{"formula": "AgCuGe2", "sg": "P-3m1", "xc": "WC", "volume [Å³ per atom]": 17.2}
{"formula": "Ga2Ge3Tm3", "sg": "Cmcm", "xc": "r²SCAN", "volume [Å³ per atom]": 19.9}
{"formula": "CdO2Zn", "sg": "P3m1", "case": "(0001)-plane biaxial strain: +3%", "xc": "SevenNet-0+D3(BJ) (machine-learned potential)", "volume [Å³ per atom]": 14.7}
{"formula": "Ra3BaPt2", "sg": "P-3m1", "xc": "r²SCAN", "volume [Å³ per atom]": 48.6}
{"formula": "Cd2LiP2", "sg": "I4/mmm", "xc": "PBEsol", "volume [Å³ per atom]": 20.4}
{"formula": "Li2SnSe3", "sg": "Cc", "observed": "volume = 25.08 Å³/atom (173 K, diffraction)", "xc": "r2SCAN+rVV10", "volume [Å³ per atom]": 25.2}
{"formula": "NOV2", "sg": "R-3m", "case": "without spin polarization", "xc": "PBE", "volume [Å³ per atom]": 9.2}
{"formula": "Ba3GeTe", "sg": "Pnma", "xc": "r²SCAN", "volume [Å³ per atom]": 41.8}
{"formula": "TaSeS", "sg": "P3m1", "xc": "r2SCAN+rVV10", "volume [Å³ per atom]": 20.7}
{"formula": "Co2Ga2Ge", "sg": "P-3m1", "xc": "r²SCAN", "volume [Å³ per atom]": 13.3}
{"formula": "C2TiW", "sg": "P63/mmc", "xc": "r²SCAN", "volume [Å³ per atom]": 10.5}
{"formula": "Hg3O2Cl2", "sg": "I213", "observed": "Hg3O2Cl2 (P21/c): volume = 19.60 Å³/atom (diffraction)", "xc": "r²SCAN", "volume [Å³ per atom]": 23.5}